DFT results

According to r²SCAN+rVV10, a-In0.8Al0.13Zn0.07O1.465 (remark: a learned potential made the glass; this method failed its lab check; its conductivities tend to be low) has a Allen-Feldman thermal conductivity (100 K) of 0.443 W/(m K), a Allen-Feldman thermal conductivity (150 K) of 0.585 W/(m K), a Allen-Feldman thermal conductivity (200 K) of 0.684 W/(m K), a Allen-Feldman thermal conductivity (250 K) of 0.751 W/(m K), a Allen-Feldman thermal conductivity (400 K) of 0.853 W/(m K) and a Allen-Feldman thermal conductivity (500 K) of 0.882 W/(m K).
According to DFT-PBEsol, monoclinic Si3CoPt4 (C2/m) has a volume of 13.8 Å³ per atom.
According to HSE06 + spin-orbit coupling, free holes in tetragonal Ca12Al14O33 (I-4) (remark: The holes are so heavy that they may hop rather than move in bands, which the calculation assumes) has a Seebeck coefficient at 600 K (doping 1e+18 per cm³) of 728 μV/K, a Seebeck coefficient at 600 K (doping 1e+19 per cm³) of 530 μV/K and a Seebeck coefficient at 600 K (doping 1e+20 per cm³) of 330 μV/K.
At the DFT-HSE06 level, a Na dopant on a Cd site in zinc-blende CdTe (F-43m) (remark: shallow levels aren't counted) shows an only stable charge of -1 e.
At the r²SCAN + spin-orbit coupling level, electron transport in monoclinic YAg3P2S8 (C2/c) shows a Seebeck coefficient at 300 K (doping 1e+18 per cm³) of -551 μV/K, a Seebeck coefficient at 300 K (doping 1e+19 per cm³) of -355 μV/K, a Seebeck coefficient at 300 K (doping 1e+20 per cm³) of -182 μV/K and a Seebeck coefficient at 300 K (doping 1e+21 per cm³) of -63 μV/K.
At the DFT (LDA) level, orthorhombic Mn3AlB4 (Pmmm) (remark: doubtful: it includes the strain energy of another functional's geometry) shows a formation energy of -0.42 eV per atom.
According to DFT-HSE06, Cu vacancy in BaCu2GeS4 (P3121) has a transition level above valence band (0/-1) of 0.10 eV and a transition level below conduction band (0/-1) of 2.29 eV.
According to r²SCAN+rVV10, monoclinic C5H4CoNO3P (P2_1/c) has an other spins edge below the valence band top of 0.07 eV and an other spins edge above the conduction band bottom of 0.13 eV.
At the r²SCAN with HSE06 band edges level, a W vacancy in tetragonal Sr2MgWO6 shows a unpaired electrons (charge -5) of 1 and a unpaired electrons (charge -6) of 0.00.
At the DFT-r2SCAN level, monoclinic Co8Pt3 (C2/m) shows a magnetic moment of 1.49 μB per atom.
According to DFT-HSE06, monoclinic W3Sb2O12 (P2_1/c) (remark: without LO-TO splitting) has a highest zone-center phonon of 1024 cm⁻¹.
At the r²SCAN+rVV10 with HSE06 band edges level, a Cl dopant on a S site in rhombohedral KLaS2 (R-3m) shows a transition level above valence band (+1/0) of 3.42 eV and a transition level below conduction band (+1/0) of 0.07 eV.
At the r²SCAN+U level, monoclinic Rb2Ni(SO4)2·6H2O (P2_1/c) shows a bulk over shear modulus of 2.68, a longitudinal sound speed of 4.03 km/s, a transverse sound speed of 2.01 km/s, a mean sound speed of 2.26 km/s, a Debye temperature of 304 K and a minimum lattice thermal conductivity of 0.92 W/(m K).
At the DFT-HSE06 level, trigonal BaUNbO6 (P-31c) shows a theoretical least direct gap of 3.32 eV.
At the DFT-HSE06 level, tetragonal ordered AlAs0.5Sb0.5 (I-42d) (biaxially strained by -1.2% in the (001) plane) shows a theoretical band gap of 1.82 eV.
At the r²SCAN+rVV10 level, triclinic C4H4N6O7 (P-1) shows an energy above hull of 731 meV/atom, a cohesive energy of 4.34 eV/atom and a density of 1.84 g/cm³.
According to r²SCAN+rVV10, hexagonal Nb3S4 (P6_3mc) has a mean voltage with Li down to 0.05 V of 1.12 V, a capacity for Li down to 0.05 V of 527 mAh/g and a change of volume with Li down to 0.05 V of 90 %.
According to HSE06 + spin-orbit coupling, free holes in defect chalcopyrite ZnIn2Se4 has a Seebeck coefficient at 300 K (doping 1e+18 per cm³) of 483 μV/K, a Seebeck coefficient at 300 K (doping 1e+19 per cm³) of 296 μV/K, a Seebeck coefficient at 300 K (doping 1e+20 per cm³) of 145 μV/K and a Seebeck coefficient at 300 K (doping 1e+21 per cm³) of 50 μV/K.
At the r²SCAN+rVV10 shifted to the HSE06 gap level, CdAlSbSe (R3m) shows a refractive index at long wavelengths of 2.80, an electronic permittivity of 7.85, a refractive index at 589 nm of 3.13, a birefringence at long wavelengths of 0.011, a birefringence at 589 nm of 0.101 and an onset of direct absorption at 1 per μm of 1.83 eV.
At the DFT-r2SCAN level, orthorhombic ScHfZn3 (Cmcm) shows a width of hyperbolic range of 0.00 eV and a mean interband ε2 from 800 to 2500 nm of 37.
At the DFT-r2SCAN level, orthorhombic Sc5MnIr6 (Immm) shows a resistivity times mean free path along worst axis of 19.7 ×10⁻¹⁶ Ω m² and a spin polarisation of current of 17 %.
According to PBEsol+SOC, HfAgSi (P-6m2) has a density of states within about 0.2 eV of the Fermi level of 0.504 states/eV per atom and a mean Fermi velocity of 2.925 10⁵ m/s.
According to DFT-HSE06, monoclinic ScS2 (C2/m) has a theoretical least direct gap of 2.38 eV.
According to r²SCAN and r²SCAN+rVV10, tetragonal C24H20BNa (I-42m) (remark: has imaginary modes) has a highest polar longitudinal frequency of 3196 cm-1.
According to r²SCAN0, CoBr2 (P-3m1) (on the r2SCAN+U+rVV10 structure) has a theoretical least direct gap of 4.99 eV. Measurements on CoBr2 (P-3m1) find a band gap of 3.0 eV (film, 1 layer, scanning tunnelling spectroscopy).
At the r²SCAN + spin-orbit coupling level, tetragonal Ca3BN3 (P4/mmm) (remark: The undoped crystal's own electrons and holes change the coefficient by 10 μV/K or more up to 10¹⁸ per cm³ at 900 K, and the second set's often at heavier doping and lower temperature too. Those values hang on the gap, and on giving electrons and holes the same relaxation time. r2SCAN usually makes a gap too narrow. HSE06 gives these bands a gap of 1.32 eV) shows a undoped Seebeck coefficient (a, 600 K) of 45 μV/K, a undoped Seebeck coefficient (a, 900 K) of 66 μV/K, a undoped Seebeck coefficient (c, 600 K) of -835 μV/K and a undoped Seebeck coefficient (c, 900 K) of -608 μV/K.
According to DFT-r2SCAN, tetragonal HfGeAs (P4/nmm) has a theoretical band gap of 0.00 eV.
According to r²SCAN+rVV10, the (10-1) surface of monoclinic ZnC6O8N2·2H2O (C2/c) has a surface energy of 0.30 J/m².
According to r²SCAN+U, cubic Cs2ZnMnF6 (Fm-3m) has a Neel temperature of 1.4 K, a mean field temperature of 3.7 K, a Curie Weiss temperature of -11 K, a magnon bandwidth of 0.76 meV, a fastest magnon speed of 0.49 km/s and a slowest magnon speed of 0.07 km/s.
According to r²SCAN+rVV10, monoclinic LiPtBr4 (P2_1/c) has an energy above hull of 49 meV/atom, a cohesive energy of 3.04 eV/atom, a density of 5.79 g/cm³ and a formation energy with spin-orbit coupling of -0.758 eV/atom.
According to r²SCAN+rVV10, monoclinic RbKAgP (P2_1/m) has a theoretical least direct gap of 1.44 eV.
At the derived from AMSET without the carriers' screening of phonons (r²SCAN's bands fitted to HSE06's, with spin-orbit coupling), and from the phonons' Boltzmann equation (r²SCAN+rVV10) level, Lu3CuGeSe7 (P63) shows a peak figure of merit with electrons at 900 K for the lattice scaled from 300 K of 0.99.